Simulation summary

1. LuBiO4 (C2/c), at 600 K: r2SCAN κL,a 2.5 W/m·K, lattice thermal conductivity along the b axis 1.7 W/m·K, c-axis phonon thermal conductivity kph 2.3 W/m·K
2. ZrMnB4 (P6/mmm, #191): r2SCAN modulus of rigidity 196 GPa, E 454 GPa
3. Ta3Ga2 (P4/mbm): r2SCAN DOS within ~0.2 eV of EF 0.292 states/eV per atom
4. BaGd2Te4 (Pnma, #62), calculated at 300 K: r2SCAN+rVV10 intragranular κ_lat along the a axis (grain size 100 nm) 0.72 W/m·K, κL along b in a single 100 nm grain 1.8 W/m·K, κL ∥ c (within one 100 nm grain) 0.83 W/m·K
5. RuIrPd (P3m1, #156): r2SCAN unscreened plasma energy of the conduction electrons 6.43 eV, lowest of the three principal unscreened plasma energies 4.41 eV, plasmonic figure of merit −ε′/ε″ at 633 nm 0.75, fraction of incident sunlight absorbed by an opaque specimen 22 %, visible transmittance T_vis at a film thickness of 10 nm 10 %, spectral width of the indefinite-permittivity range 0.00 eV
6. Mg4Pd2In (P63/mmc): r2SCAN unscreened plasma energy of the conduction electrons 6.11 eV, lowest of the three principal unscreened plasma energies 5.35 eV, position of the lowest plasmon resonance 11.28 eV, plasmonic figure of merit −ε′/ε″ at 633 nm 1.2, fraction of incident sunlight absorbed by an opaque specimen 23 %, visible transmittance T_vis at a film thickness of 10 nm 26 %
7. LiAuCl2 (I-42d), on the lattice of LiAgCl2: HSE06 calculated min. direct gap 2.529 eV
8. Zn4TeSe3 (Pm-3m, #221): AM05 DOS within ~0.2 eV of EF 0.375 states/eV per atom
9. Ba3NF3 (P21/m, #11), barium self-interstitial (Ba(i)), μi fixed by the host's decomposition phases: r2SCAN with HSE06 band edges formation energy (charge 0, Fermi level at VBM) 2.92 eV
10. AgRhS2 (R-3m, #166), electron carriers: HSE06 + spin-orbit coupling thermopower S with 1e+18 carriers/cm³ at 900 K -660 μV K⁻¹, thermopower S with 1e+19 carriers/cm³ at 900 K -462 μV K⁻¹, thermopower S with 1e+20 carriers/cm³ at 900 K -269 μV K⁻¹, thermopower S with 1e+21 carriers/cm³ at 900 K -114 μV K⁻¹
11. HfZrBi4 (P2/m): r2SCAN+rVV10 closest Hf–Bi contact distance 3.14 Å, closest Zr–Bi contact distance 3.15 Å
12. Li3ScTi4Co2Ni3Ge5 (C2, #5), temperature: 600, bands: hse06, carriers: holes, doping: 21: perturbation theory (r2SCAN) ε_inf specified in the AMSET settings 20.2
13. LaHfIr2Al (I-4m2, #119): r2SCAN spectral position of the reflectivity minimum 610 nm, reflectivity at the dip 43 %
14. Ca2SnO2S2 (C2/m), (111) surface, ending in O over S: r2SCAN out-of-plane displacement of outer oxygen atoms (positive away from the slab centre) -0.09 Å
15. AcAlI (P-3m1, #164): HSE06 calculated bandgap 0.00 eV
16. YCr2Si2C (P4/mmm, #123), double counting: fixed, bands: pbesol, kelvin: 600: PBEsol+DMFT at 600 K with a fixed double counting smaller of the magnetic-ion shares of the valence and conduction band edge states in DMFT, taken as 0 when no gap exists or a wide band sets it 0.00 %
17. Nb2B3 (Cmcm, #63): r2SCAN surface energy of the most stable facet and termination in the B-rich limit 2.55 J/m^2, Φ (lowest-energy face, lowest-energy termination, B-rich limit) 4.30 eV
18. Ga2AlN2As (P3m1, #156): PET-MAD-S 1.6 (machine-learned potential) lowest optical phonon frequency at Γ (imaginary shown as negative) 48.06 cm⁻¹
19. CoP2 (P21/c): PBE+D3 calculated Eg^dir 0.49 eV; vs experiment: band gap = 0.34 eV (powder, temperature dependence of resistivity)
20. Ba2YAlO5 (P21/m, #11), site: Ba: an estimate of Ce³⁺'s light (r2SCAN+U ΔSCF and a learned potential's force constants) estimated Ce³⁺ Stokes shift 0.80 eV, estimated PL linewidth of each Ce(III) doublet component at T = 300 K 355 meV
21. Ba2CoGe2O7 (P-421m): r2SCAN+U shifted to the HSE06 gap RI at 589 nm (polarization ⊥ c) 1.78, refractive index along the c axis at 589 nm 1.81
22. Zr2Br3Cl3 (Pm, #6): r2SCAN+rVV10 Bader volume averaged over Zr sites 13.4 Å^3, Bader volume averaged over Br sites 36.0 Å^3, Bader volume averaged over Cl sites 31.1 Å^3
23. Pd5GaAs (P4/mmm, #123): r2SCAN colour parameter L* 85, redness (a*) -1, b* 6, chroma (C*ab) 6
24. LaMg4Ni2 (P42/mnm, #136): r2SCAN volumetric mass density 4.19 g/cm³, signed distance to the hull of all other phases (positive above) 46 meV/atom, cohesive energy per atom 2.99 eV atom⁻¹, density of states at the Fermi energy 0.50 per eV per atom
25. MgSeO4 (Cmcm, #63), substitutional carbon on the oxygen site (CO), at (x, y, z) = (0.25, 0.47, 0.25), Wyckoff 8g: DD-RSH-CAM (remark: further charges may be stable) ε(2+/+) − Ev 3.46 eV, Ec − ε(2+/+) 4.61 eV, ε(+/0) − Ev 6.50 eV, Ec − ε(+/0) 1.56 eV, ε(0/2-) − Ev 7.77 eV, Ec − ε(0/2-) 0.29 eV
26. Cd3HgZn3Te7 (R3m, #160), substitutional aluminum on the zinc site (AlZn) (site 1 of 3), on 1 of 9 sublattice sites: HSE06 (remark: doubtful: it includes the strain energy of another functional's geometry) energy of substitution 1.33 eV
27. C15 NbCr2 (Fd-3m), (100) surface, ending in half a plane of Cr over Nb: r2SCAN E_surf 3.35 J/m^2
28. Rb2AgBaCl5 (Cmc21, #36): HSE06 calculated bandgap 4.57 eV
29. Fe4CoGa2 (R-3m): r2SCAN magnetization M 1.63 μB/atom
30. LuPu2O6 (Immm, #71): r2SCAN absolute local spin moment on Pu including SOC 3.14 μB, total spin magnetic moment with spin-orbit coupling 6.70 μB per formula unit
31. Bi2ZnTiO6 (Cm): r2SCAN + spin-orbit coupling intrinsic Seebeck coefficient along the direction of highest electrical conductivity at 900 K -143 μV K⁻¹, undoped Seebeck coefficient along the second-best conducting direction at 900 K -53 μV K⁻¹, thermopower S at 900 K (undoped, direction of third-highest electrical conductivity) -892 μV K⁻¹
32. Ba5Y (P4/mmm, #123): r2SCAN μ0M 0.029 T, spin polarisation at the Fermi level -37 %